Calculated properties

r2SCAN+rVV10 gives SbTeSe glass (atomic ratio Sb:Te:Se = 20:35:45) (remark: a learned potential made the glass) a density of 5.392 g/cm3, a Young's modulus of elasticity of 20.397 GPa, a mean bond length of 2.684 Å and a formation energy per atom (E$_{form}$) of -0.034 eV per atom.

r2SCAN meta-GGA predicts that Ag6ZnGa in P4/mmm has a density of 9.727 g/cm3 and a mean NN distance of 2.846 Å.

r2SCAN+rVV10 gives the palladium selenide PdSe$_2$ in #14 an electron effective mass m* (in-plane) of 0.37 m_0, an electron effective mass m$_n$* (density of states) of 1.2 m_0, an effective conduction band density of states (300 K) of 3.1e+19 cm^-3, a spacing of the two lowest CBs of 0.46 eV, a m$_h$ of 0.77 m_0 and an intralayer hole effective mass of 2.4 m_0.

DFT (PBEsol) gives the indium gold bismuth antimonide In$_2$Au$_4$BiSb in #38 (-0.8% uniaxial strain along [010]) a cell volume per atom of 21.7 Å³/atom.

SCAN+rVV10 gives a Br atom occupying a Te lattice site (next to 1 Pd, 2 Pt and 1 Se) in PtPdTe$_2$Se$_2$ in #7 (1 in 8) a calculated energy gap between occupied and unoccupied states of 0.000 eV.

r2SCAN meta-GGA predicts that the bismuth iridium sulfide BiIrS in #29 has a number of electrons in occupied 6s states per Bi atom of 1.8, an occupied Bi 6s band center relative to the valence band maximum of -10.90 eV, a number of electrons in occupied 6p states per Bi atom of 3.0, an occupied Bi 6p band center relative to the valence band maximum of -3.39 eV, a number of electrons in occupied 5d states per Ir atom of 8.0 and an occupied Ir 5d band center relative to the valence band maximum of -2.47 eV.

r2SCAN meta-GGA predicts that Zr4MnBi in Pnma has an absolute local spin moment on Mn including SOC of 2.93 μ_B.

r2SCAN+rVV10 gives P63/mmc AuSn(10-10) on P3121 BaZnO2(10-10) (remark: this method failed a lab check: work of separation) a work of separation of 1.16 J m⁻².

the RPA on formation and cohesion (on r2SCAN's orbitals) gives Li2IrGa in F-43m a ΔE$_f$^RPA of -0.40 eV per atom and a cohesive energy in the random-phase approximation of 3.60 eV per atom.

r2SCAN meta-GGA gives the thallium tin fluoride Tl$_2$SnF$_6$ in #164 a ΔH$_f$ of -2.46 eV per atom.

r2SCAN meta-GGA predicts that Sc2Mg in Cmcm has a V$_{zz}$(Mg) of 0.06 ×10²¹ V/m², a (V$_{xx}$ − V$_{yy}$)/V$_{zz}$ at the Mg site of 0.35, an unsigned quadrupole coupling constant (QCC) of Mg of 0.312 MHz and a position of the highest-frequency peak in the magnesium NQR spectrum of 0.091 MHz.

DFT (PBEsol) gives PdFe5B2 in Immm (spins ferromagnetic) an a of 2.856 Å, a b-axis length of 5.337 Å, a c-axis lattice parameter of 10.74 Å, a density of 8.262 g/cm3 and a mean NN distance of 2.100 Å.

r2SCAN+rVV10 predicts that Rb2Li2ThSe4 in C2/m has an E above hull of 0.0 meV per atom, a cohesive energy of 4.16 eV per atom, a density of 4.80 g/cm3 and an E$_{form}$ (SOC) of -1.706 eV per atom.

Boltzmann equation in r2SCAN gives NbCoSn in F-43m an off-diagonal share of the lattice thermal conductivity at 300 K from r2SCAN Boltzmann transport of 0.53 %, a r2SCAN Boltzmann-transport lattice thermal conductivity anisotropy (highest/lowest direction) at 300 K of 1.00, a smallest eigenvalue of the κ$_L$ tensor at 300 K (r2SCAN-BTE) of 22.62 W/m-K, a mean relative phonon linewidth at 300 K (BTE, r2SCAN) of 0.57 % and a mean phonon thermal conductivity at 300 K calculated with the r2SCAN functional of 22.62 W/m-K. In the lab, NbCoSn (F-43m) shows a thermal conductivity of 10.8 W/(m K) (polycrystal, 95% dense, 295 K, less the electrons' part, laser flash).

DFT (PBEsol) predicts that PdPtSi in P4/nmm (1 + 1 superlattice) has a cell volume per atom of 15.2 Å³/atom.

r2SCAN meta-GGA predicts that LaIrBN in #129 has a modulus of elasticity in shear of 80.1 GPa, a Young's modulus of elasticity of 211 GPa, a Poisson's ratio of 0.32, a density of 10.4 g/cm3, a bulk modulus (K) of 192 GPa and a Ranganathan–Ostoja-Starzewski anisotropy index of 0.29.

r2SCAN meta-GGA gives Fe5Co2 in R-3m a d ln M/d ln V of 0.40 and a bulk modulus (K) of 196 GPa.

HSE06 hybrid DFT gives Sr2Bi2O2S3 in C2/m an a of 13.14 Å, a b-axis length of 3.975 Å and a c-axis lattice parameter of 9.558 Å.

r2SCAN meta-GGA gives Ba$_3$Si$_6$O$_{12}$N$_2$ in #147 a ratio of bulk to shear moduli (K/G) of 1.64, a longitudinal speed of sound of 5.81 km s⁻¹, a transverse sound velocity of 3.37 km s⁻¹, an average acoustic velocity of 3.74 km s⁻¹, a θ$_D$ of 464 K and a minimal lattice thermal conductivity (k$_{min}$) of 1.2 W/m-K.

r2SCAN meta-GGA predicts that the tin oxide Sn$_4$O$_7$ in #10 has a K$_0$ of 112 GPa.

r2SCAN meta-GGA predicts that LuHO in P21/c has an optical dielectric constant calculated with r2SCAN of 4.09.

r2SCAN meta-GGA predicts that the lanthanum palladium silicide LaPd$_3$Si$_2$ in #12 has an elastic tensor component C$_{44}$ of 67.0 GPa, an elastic tensor component C$_{55}$ of 46.7 GPa, an elastic tensor component C$_{66}$ of 55.5 GPa, an elastic tensor component C$_{15}$ of 5.5 GPa, an elastic tensor component C$_{25}$ of 8.8 GPa and an elastic tensor component C$_{35}$ of -13.4 GPa.

r2SCAN+U+rVV10 predicts that the francium manganese iodide Fr$_2$MnI$_6$ in #225 has a reflectance at 450 nm of 9 %, a reflectance at 550 nm of 12 %, a reflectance at 633 nm of 6 % and a reflectance at 650 nm of 5 %.

HSE06 hybrid DFT predicts that the (1 0 0) face of magnesium zinc selenide Mg$_3$ZnSe$_4$ in #215 (a half-occupied layer of Mg termination above 2 Se, from the bulk band edges) has a surface electron affinity of 3.11 eV.

r2SCAN meta-GGA predicts that the niobium manganese silicide NbMnSi in #189 has a maximum phonon frequency of 442 cm⁻¹, a mean vibrational frequency of 252 cm⁻¹, a Debye temperature Θ$_D$ based on the mean phonon frequency ⟨ω⟩ of 484 K, a width of the widest forbidden frequency range between phonon bands of 66 cm⁻¹, a ZPE of 46.9 meV per atom and a specific heat at constant volume at 298 K of 0.372 kJ/(kg K).

r2SCAN meta-GGA predicts that RhCu2Zn4 in Cmmm has an elastic tensor component C$_{44}$ of 35.3 GPa, an elastic tensor component C$_{55}$ of 54.6 GPa and an elastic tensor component C$_{66}$ of 77.9 GPa.

r2SCAN+rVV10 with HSE06 band edges gives a Rh atom occupying a W lattice site in 2H-WSe$_2$ a zero-phonon line energy E$_{ZPL}$ for capture of a hole by the defect with charge -1 of 0.77 eV, a reorganization energy for hole capture by the q = -1 defect of 0.13 eV, a mean phonon energy ħω for hole capture at q = -1 of 16 meV, a classical barrier for nonradiative hole capture in charge state -1 of 0.78 eV, a PL peak position for radiative hole capture by the -1 charge state of 0.64 eV and an emission bandwidth at 300 K for hole capture by a center of charge -1 of 0.20 eV.

r2SCAN meta-GGA gives W2N in P63/mmc (at 300 K) a median mean free path Λ of thermal energy carriers of 140 nm, a median heat-carrier speed of 2.2 km s⁻¹ and a median lifetime of heat-carrying phonons of 49 ps.

r2SCAN+rVV10 gives Mo$_2$Te$_3$Se in #156 (at 600 K) a phonon frequency below which 50% of the heat is carried for a grain size of 100 nm of 64 cm⁻¹ and a phonon frequency below which 90% of the heat is carried for a grain size of 100 nm of 110 cm⁻¹.

r2SCAN meta-GGA predicts that Zr5AlSb2 in I4/mcm has a cell volume per atom of 21.6 Å³/atom.

DFT (PBEsol) gives BeInAlTe$_2$Se$_2$ in #5 a density of 4.998 g/cm3, a mean NN distance of 2.381 Å, an a of 8.037 Å, a b-axis length of 11.04 Å, a c-axis lattice parameter of 5.811 Å and an angle β between the conventional lattice vectors a and c of 133.4 °.

HSE06 hybrid DFT gives Y$_4$PNS$_2$ in #10 a calculated band gap of 0.00 eV.